First-principles data

Within r2SCAN with spin–orbit coupling, electrons in ScAg$_{2}$YO$_{4}$ (P$\bar{3}$m1) is found to have a S at carrier concentration 1e+18 cm⁻³ and T = 600 K of -542 μV K⁻¹, a S at carrier concentration 1e+19 cm⁻³ and T = 600 K of -345 μV K⁻¹ and a S at carrier concentration 1e+20 cm⁻³ and T = 600 K of -161 μV K⁻¹.
Na3TlPa2Te6 (C2/m) was studied in r2SCAN+rVV10, where its shortest Pa–Te bond length equals 2.94 angstrom, its shortest Na–Te bond length equals 3.13 angstrom and its shortest Tl–Te bond length equals 3.35 angstrom.
C6H12N2S2 (P21/c) was studied in r2SCAN+rVV10 shifted to the HSE06 gap, where its refractive index along the b axis at 589 nm equals 1.74, its refractive index at 589 nm at 19° to the c axis equals 1.80 and its refractive index for 589 nm light polarised at an angle of 14° to the a-axis equals 1.87.
ThKSb$_{2}$Se$_{6}$ (P2$_{1}$/c) was studied in r2SCAN+rVV10, where its electron eff. mass (14° off the (100) normal) equals 0.19 m_0, its electron m* at 14° relative to the c axis equals 1.3 m_0 and its m$_{e}$* along b equals 11 m_0.
Within r2SCAN+rVV10, Sn(100) bonded to tetragonal zirconia-type HfO$_{2}$(001) (remark: this method failed a lab check: a work of adhesion's change between two substrates) is found to have a work of separation of 0.40 J m-2, a work of adhesion W$_{ad}$ (at most 2γ_metal) of 0.40 J m-2 and a contact angle θ of 109 °.
Within r2SCAN+rVV10, InCrTe2 (R-3m) is found to have a magnitude of m$_{s}$(Cr) with SOC of 3.60 Bohr magnetons.
Experimentally, FeGe2 (I4/mcm) has an ordered moment of 1.2 μB (for Fe). Within BEEF-vdW, FeGe2 (I4/mcm) is found to have a DOS spin polarization near E$_{F}$ of -7.51 % and a largest local spin magnetic moment μ$_{spin}$ of 1.408 Bohr magnetons.
Ir$_{5}$Fe (Cmmm) (+2.4% uniaxial strain along [100]) was studied in r²SCAN, where its maximum first-shell Fe–neighbour separation r$_{max}$ equals 2.743 angstrom and its average transverse strain equals -0.706 %.
LiHSe (Ama2) was studied in r²SCAN, where its formation energy equals -0.75 eV atom⁻¹.
The (001) surface of SrY2O4 (Cmcm) (ending in O over Y, from the bulk band edges) was studied in HSE06, where its surface ionisation energy equals 6.15 eV.
YCeSeS (R3m) was studied in r²SCAN, where its ε$_{2}$ at 3 eV excluding the intraband (Drude) term equals 2.0 and its ε$_{2}$ at 5 eV excluding the intraband (Drude) term equals 5.2.
Within r²SCAN, Zn$_{2}$Sc$_{2}$Y (Cmcm) is found to have an Y 4d orbital occupancy per atom of 2.6, an Y 4d-band center vs. E$_{F}$ (occupied states) of -1.59 eV, a Sc 3d orbital occupancy per atom of 2.0, a Sc 3d-band center vs. E$_{F}$ (occupied states) of -1.15 eV, a Zn 3d orbital occupancy per atom of 9.9 and a Zn 3d-band center vs. E$_{F}$ (occupied states) of -7.21 eV.
GaZn$_{3}$Ni$_{12}$ (P4/mmm) was studied in r²SCAN, where its orbital-resolved DOS at E$_{F}$ for Ni 3d (eV⁻¹ per Ni atom) equals 0.66, its orbital-resolved DOS at E$_{F}$ for Zn 3d (eV⁻¹ per Zn atom) equals 0.024, its orbital-resolved DOS at E$_{F}$ for Ga 4s (eV⁻¹ per Ga atom) equals 0.15 and its orbital-resolved DOS at E$_{F}$ for Ga 4p (eV⁻¹ per Ga atom) equals 0.15.
GaAu$_{11}$Ca (C2/m) was studied in r²SCAN, where its electronic density of states at the Fermi level N(E$_{F}$) equals 0.26 per eV per atom.
WRb$_{2}$Br$_{4}$Cl$_{2}$ (C2/m) was studied in r2SCAN+U+rVV10, where its Néel temperature equals 3.8 K, its T$_{ord}$ (mean field) equals 13 K, its T$_{CW}$ equals -10 K, its width of the magnon spectrum equals 4.1 meV and its maximum magnon velocity equals 3.3 km s⁻¹.
Within r2SCAN+U, MgNiPuO6 (C2/c) is found to have a formation energy of -1.99 eV atom⁻¹.